| Formula | Symmetry | Method | Remark | Highest phonon wavenumber at q = 0 (without LO–TO splitting) [cm-1] | expt. |
|---|---|---|---|---|---|
| Mg2V2O7 (magnesium pyrovanadate) | C2/m | DFT-PBEsol | without LO-TO splitting | 909 | - |
| HoNaRb2F6 | I4/m | DFT-r2SCAN | without LO-TO splitting | 506 | - |
| β-gallium(II) sulfide | - | r2SCAN+rVV10 | without LO-TO splitting | 366 | highest zone-centre phonon 359 cm⁻¹ (layered hexagonal, Raman spectroscopy) |
| In2B3NSb4 | R3m | MACE-MPA-0 (machine-learned potential) | without LO-TO splitting | 966 | - |
| Al2MnTeO8 | Cmmm | r2SCAN+U | without LO-TO splitting | 818 | - |
| ZnTe (zinc telluride) | P6_3mc | DFT-HSE06 | without LO-TO splitting | 200 | ZnTe (zinc blende, F-43m): highest zone-centre phonon 177 cm⁻¹ (single crystal, 300 K, off-resonance Raman) |
| In4ZnSb4S | R3m | PET-OMat-S (machine-learned potential) | without LO-TO splitting | 274 | - |
| Zn2PdIr2FeTi2 | P-4m2 | DFT-r2SCAN | without LO-TO splitting | 320 | - |
| SnCuLi2 | F-43m | PET-MAD-S 1.6 (machine-learned potential) | without LO-TO splitting | 387 | - |
| FeS (iron(II) sulfide) | P4/nmm | r2SCAN+D3(BJ) | without LO-TO splitting | 426 | - |
| RbEr(SeO3)Cl2 | P21/c | DFT-r2SCAN | without LO-TO splitting | 868 | - |